First-principles data

r²SCAN gives cubic U$_{3}$Rh$_{4}$Ge$_{4}$ (I-43m) a mass density of 10.86 g/cm3, an E$_{compound}$ − E$_{competing}$ phases of 147 meV/atom, a cohesive energy (E$_{coh}$) of 5.46 eV/atom and a D(E$_{F}$) of 0.56 per eV per atom.

GLLB-SC gives B3 AlP (+2% uniaxial strain along [001], other dimensions held) a hole conductivity effective mass (directional harmonic mean) of 0.391 m0.

r²SCAN+rVV10 predicts that RhTeCl (P-3m1) has an energy of exfoliation of 17.7 meV/Å^2.

r²SCAN+rVV10 predicts that tetragonal Cs$_{2}$PbI$_{2}$Br$_{2}$ (I4/mmm) has an electron density-of-states effective mass of 0.74 m0, a lightest principal electron mass of 0.23 m0, an effective electron mass m$_{n}$* in the direction of largest mass of 3.27 m0, a splitting between the lowest and next conduction bands at the conduction band minimum of 0.11 eV, a m*$_{DOS}$,h of 1.03 m0 and a lowest hole effective mass in any crystal direction of 0.26 m0.

r²SCAN, of the electrons alone gives monoclinic MoO$_{2}$Br$_{2}$ (Cc) a birefringence magnitude of 0.233 and a refractive index of 2.264.

r²SCAN+rVV10 predicts that fluoroperovskite CsCaF$_{3}$ has a mass density of 4.22 g/cm3, an E$_{compound}$ − E$_{competing}$ phases of -12 meV/atom and a cohesive energy (E$_{coh}$) of 4.92 eV/atom.

DD-r²SCANH with spin-orbit coupling gives tetragonal NaLaO$_{2}$ (I4$_{1}$/amd) a calculated electronic band gap of 5.76 eV.

Experiment gives GdB2 (P6/mmm) a density of 7.96 g/cm³ (AlB2 type, calculated from lattice constants). r²SCAN gives GdB2 (P6/mmm) a mass density of 7.96 g/cm3, a cohesive energy (E$_{coh}$) of 5.99 eV/atom and a D(E$_{F}$) of 0.42 per eV per atom.

Experiment gives Mo2NiB2 (Immm) a density of 8.4 g/cm³. r²SCAN gives orthorhombic Mo$_{2}$NiB$_{2}$ (Immm) a mass density of 8.85 g/cm3, a cohesive energy (E$_{coh}$) of 6.16 eV/atom and a D(E$_{F}$) of 0.35 per eV per atom.

PET-OMAD, anharmonic (SCPH) (on a structure that the potential relaxed and DFT didn't) predicts that orthorhombic KCdI$_{3}$ (Cmcm) (temperature: 300) has a lowest static phonon frequency in the supercell at 300 K (SCPH, machine-learned potential) of 17 cm-1, a static frequency of the softest cell-doubling mode at 300 K (SCPH, machine-learned potential) of 17 cm-1, a MLIP-based SCPH lattice vibrational free energy at 300 K of -88.5 meV/atom and a lowest temperature of dynamical stability from SCPH with an MLIP of 0.0 K.

PW91 predicts that orthorhombic ZrHf$_{3}$O$_{8}$ (Cmmm) has a calculated E$_{g}$ (direct) of 3.731 eV.

r²SCAN predicts that beta-NiZn (Pm-3m) (on the lattice of NiAl) has a density of electronic states g(E) within roughly 0.2 eV on either side of the Fermi level of 0.431 states/eV per atom, a mean Fermi velocity ⟨v$_{F}$⟩ of 5.457 10⁵ m/s, a degree of spin polarisation around E$_{F}$ of 5.93 % and a maximum local spin moment of 0.195 Bohr magnetons.

In the lab, unstrained CuI (F-43m) shows a volume of 27.74 Å³/atom (diffraction). GFN1-xTB (tight binding) predicts that zincblende CuI (-2% biaxial strain in the (111) plane) has a volume of 29.0 Å³/atom.

HSE06 predicts that Hg(SCN)2 (C2/m) has a calculated electronic band gap of 3.43 eV.

PBEsol gives rhombohedral InAlO$_{3}$ (R3m) (-1.5% biaxial strain in the (0001) plane) a softest optical mode frequency at q = 0 (negative if unstable) of 179.7 cm-1, an orientation-averaged phonon thermal conductivity at 300 K of 30.62 W/(m K), a 300 K lattice thermal conductivity (LTC) transverse to the c axis of 33.63 W/(m K), a phonon thermal conductivity along the c-axis at 300 K of 24.60 W/(m K) and an average κ$_{L}$ at 300 K (isotopically pure) of 30.68 W/(m K).

Experiment gives Ni (Fm-3m) a volume of 10.94 Å³/atom (293 K, diffraction). LDA gives Ni (Fm-3m) a volume of 10.0 Å³/atom.

G0W0 with the Bethe-Salpeter equation (from r²SCAN) predicts that monoclinic LiBePO$_{4}$ (Pc) (remark: estimated for the indirect exciton, with the direct one at 9.18 eV) has a calculated optical bandgap at the G0W0/BSE level of 9.06 eV.

r²SCAN gives Li2RuIn (F-43m) a mass density of 6.20 g/cm3, an E$_{compound}$ − E$_{competing}$ phases of 233 meV/atom, a cohesive energy (E$_{coh}$) of 3.00 eV/atom and a D(E$_{F}$) of 0.47 per eV per atom.

r²SCAN, from the optical spectrum gives cubic Bi$_{2}$Ir$_{2}$O$_{7}$ (Fd-3m) a plasma frequency of the Drude term of 2.72 eV.

PBE predicts that WMoC2 (P-6m2) has a formation enthalpy of -0.21 eV/atom.

r²SCAN predicts that tetragonal AgScTe$_{2}$ (P-42$_{1}$m) has a mass density of 6.29 g/cm3, an E$_{compound}$ − E$_{competing}$ phases of 19 meV/atom and a cohesive energy (E$_{coh}$) of 3.78 eV/atom.

r²SCAN gives Y2MgSiO6 (P21/c) a mass density of 5.24 g/cm3 and a cohesive energy (E$_{coh}$) of 6.62 eV/atom.

In the lab, AlN (P63mc) shows a shear modulus of 127 GPa (typical polycrystalline ceramic, density 3.23 g/cm3), a Young's modulus of 300 GPa (ceramic, 95% purity, zero open porosity), a C11 of 410 GPa and a C12 of 140 GPa (wurtzite, 300 K). PBEsol predicts that AlN has a hole conductivity effective mass (directional harmonic mean) of 0.651 m0, a VRH shear modulus G of 119.3 GPa, a Hill Young's modulus E$_{H}$ of 299.0 GPa, an elastic stiffness coefficient c$_{11}$ of 379.9 GPa and an elastic stiffness coefficient c$_{12}$ of 137.3 GPa.

PET-OMAD-S+D3(BJ) (machine-learned potential) gives rhombohedral ScAl$_{2}$GaN$_{4}$ (R-3m) a compression modulus of 237 GPa.

VASP (HSE06 on PBE+U geometries) gives Na–O in 4 nm of Ga21In15N36 a trap energy measured from the top of the valence band of 0.8795 eV, a barrier to non-radiative electron capture of 0.136 eV, a log10(τ$_{SRH}$) of -8.16 s and a log10 of the internal quantum efficiency (IQE) at 10 A/cm² of -0.348 %.

r²SCAN gives tetragonal BaLuNi$_{2}$O$_{5}$ (P4/mmm) a maximum local spin moment of 1.340 Bohr magnetons.

r²SCAN gives hexagonal EuNb$_{4}$S$_{5}$ (P-6m2) (remark: the magnetic order is undecided) a total magnetic moment per atom of 0.78 μ_B/atom.

r²SCAN predicts that tetragonal ThAgAsO (P4/nmm) has a total magnetic moment per atom of 0.00 μ_B/atom.

r²SCAN+U predicts that monoclinic K$_{2}$Na$_{2}$Lu$_{3}$FeO$_{8}$ (C2/m) has a total magnetic moment per atom of 0.00 μ_B/atom.

r²SCAN+U gives cubic KNa$_{2}$CrF$_{6}$ (Fm-3m) a total magnetic moment per atom of 0.30 μ_B/atom.

In experiments on bulk MgCl2 (R-3m), the band gap is 9.2 eV. HSE06@PBE gives a two-dimensional crystal of CdCl2-type MgCl$_{2}$ (2 layers) a calculated electronic band gap of 7.27 eV.

In experiments on KCdSb (P4/nmm), a = 4.778, c = 8.277 Å (tetragonal, powder XRD). PBEsol gives tetragonal KCdSb (P4/nmm) an a of 4.776 Å, a unit-cell edge length c of 8.193 Å, a mass density of 4.856 g/cm3 and a mean NN distance of 3.146 Å.